K4OsO4 (C2/m) / r2SCAN / shear modulus 16.7 GPa / modulus of elasticity in tension 43.0 GPa / Poisson ratio 0.29 / density 3.99 g cm⁻³ / bulk modulus 30.8 GPa / universal anisotropy index A^U 2.5
Au1 La1 Pd1 (P-62m, no. 189) / r2SCAN / volume 22.5 Å3/atom
P1 Ru1 S1 (P2_1/c, no. 14), O substituting for S (OS), in the growth limit that most favours this defect / r2SCAN with HSE06 band edges (remark: further charges may be stable) / formation energy with the Fermi level at midgap 1.84 eV
lithium nitride hydride (I4_1/a, no. 88) / r2SCAN (remark: without LO-TO splitting) / highest phonon wavenumber at q = 0 (without LO–TO splitting) 904 1/cm; vs experiment: highest zone-centre phonon = 775 cm⁻¹ (powder, Raman spectroscopy)
amorphous Te-Ge (29 at.% Ge, balance Te) / r2SCAN+rVV10 (remark: a learned potential made the glass) / density 5.396 g cm⁻³ / modulus of elasticity in tension 20.706 GPa / ⟨CN⟩ 2.627 / average nearest-neighbor bond length 2.674 Å / formation energy E_f 0.065 eV per atom
SmMoO4F (P21/c), at 300 K / r2SCAN / 50% quantile of the κL-weighted phonon frequency distribution 44 1/cm / 90% quantile of the κL-weighted phonon frequency distribution 235 1/cm
Au5 In1 (R32, no. 155) / r2SCAN / imaginary part of the dielectric constant due to interband transitions at 3 eV 7.2 / imaginary part of the dielectric constant due to interband transitions at 5 eV 4.6
Bi1 Mg14 Sn1 (Amm2, no. 38) / r2SCAN / total DOS at the Fermi energy calculated with SOC 0.38 per eV per atom
BaMg2Ag2In2 (R-3m) / r2SCAN / wavelength of the dip in R(λ) 600 nm / reflectance R(λ_dip) 46 %
Fe1 Mn3 Ti4 (P4/mmm, no. 123) / PBEsol / electronic density of states near the Fermi level (within about 0.2 eV) 0.903 states/eV per atom
Sr2CoGe2O7 (P-421m), Ga substituting for Co, 1 in 4 / DD-r2SCANH (remark: doubtful: the moment doesn't fit the electron count, so bands are partly filled on this k-mesh) / computed largest gap near EF 3.491 eV / computed electronic gap between occupied and empty levels 0.000 eV / total spin magnetic moment of the cell 8.25 μ_B / largest single-site spin moment (m_max) 2.633 μ_B
CaCu5-type ThFe5 / r2SCAN / saturation magnetisation μ_0M_s 1.47 T / spin polarization P at the Fermi energy -59 %
GdAu2 (I4/mmm) / r2SCAN / imaginary part of the dielectric constant due to interband transitions at 0.5 eV 20 / imaginary part of the dielectric constant due to interband transitions at 0.75 eV 14 / imaginary part of the dielectric constant due to interband transitions at 1 eV 15 / imaginary part of the dielectric constant due to interband transitions at 1.25 eV 21 / imaginary part of the dielectric constant due to interband transitions at 1.5 eV 23 / imaginary part of the dielectric constant due to interband transitions at 2 eV 14
Au4 Ba1 Mg6 (P-6m2, no. 187) / r2SCAN / ΔHf -0.57 eV per atom
Sc5 Sn6 Y5 (Amm2, no. 38) / r2SCAN / ΔHf -0.82 eV per atom
Ga3 Ru1 (P4_2/mnm, no. 136) / r2SCAN / K/G 1.73 / speed of longitudinal sound waves 5.44 km s⁻¹ / transverse speed of sound 3.11 km s⁻¹ / average speed of sound 3.46 km s⁻¹ / TD 396 K / κ_min 0.96 W/m-K
Tc7C (R-3), spin-orbit: if heavy / linear response in r2SCAN / dimensionless e-ph coupling constant 1.51
lithium sulphide (P6_3/mmc, no. 194) / r2SCAN / volume 14.1 Å3/atom; vs experiment: Li2S (Fm-3m): volume = 15.62 Å³/atom (diffraction)
Cd1 S1 Se1 Zn1 (P3m1, no. 156), positive charge carriers (holes) / r2SCAN + spin-orbit coupling / peak τ-scaled power factor σS²/τ at 300 K 6.1 ×10¹⁰ W/(m K² s) / peak τ-scaled power factor σS²/τ at 600 K 23 ×10¹⁰ W/(m K² s) / peak τ-scaled power factor σS²/τ at 900 K 45 ×10¹⁰ W/(m K² s)
perovskite potassium nickel trifluoride / vdW-DF-cx / ΔHf -2.25 eV per atom
Ir1 Ni3 Sn4 Sr2 (P-4m2, no. 115) / r2SCAN / μ_Ir 0.14 μ_B
F2 Lu2 O1 Se1 (R-3m, no. 166), (11-20) plane strained biaxially by -1% / r2SCAN / lowest optical phonon frequency at Γ (imaginary shown as negative) 54.95 1/cm / ⟨ε∞⟩ 4.634 / long-wavelength refractive index n∞ averaged over polarisation directions 2.153
yttrium orthoaluminate (R-3c, no. 167) / r2SCAN / density 5.39 g cm⁻³ / energy relative to competing phases 27 meV per atom; vs experiment: YAlO3 (perovskite, Pnma): density = 5.35 g/cm³ (from unit-cell volume)
delafossite LaCuO2, Mg substituting for Cu (MgCu) / r2SCAN with HSE06 band edges / (+/0) defect level above the top of the valence band 2.65 eV / (+/0) defect level below the bottom of the conduction band 1.22 eV / (0/−) defect level above the top of the valence band 2.88 eV / (0/−) defect level below the bottom of the conduction band 0.98 eV